{"formula": "Ti-Ru-Al compound TiRuAl2", "sg": "F-43m, no. 216", "xc": "DFT-PBE", "cell volume per atom [Å³/atom]": 14.6}
{"formula": "Tl3O(NO2)", "sg": "Pm, no. 6", "xc": "DFT-r2SCAN", "cell volume per atom [Å³/atom]": 21.9}
{"formula": "SrLi", "sg": "Pm-3m", "xc": "PBE+SOC", "cell volume per atom [Å³/atom]": 36.8}
{"formula": "PHClF", "sg": "P-1", "xc": "r2SCAN+D4", "cell volume per atom [Å³/atom]": 19.2}
{"formula": "La-Ni-Pb compound LaNiPb", "sg": "P63/mmc, no. 194", "xc": "DFT-r2SCAN", "cell volume per atom [Å³/atom]": 24.9}
{"formula": "Ag3PS4", "sg": "Pmn21, no. 31", "xc": "DFT-r2SCAN", "cell volume per atom [Å³/atom]": 21.5, "observed": "volume 21.32 Å³/atom (diffraction)"}
{"formula": "SrCa2NSb", "sg": "P4/mmm, no. 123", "xc": "LAK", "cell volume per atom [Å³/atom]": 25.2}
{"formula": "Rb-Pt-Tl compound Rb3Pt4Tl3", "sg": "Cmmm, no. 65", "xc": "DFT-r2SCAN", "cell volume per atom [Å³/atom]": 29.7}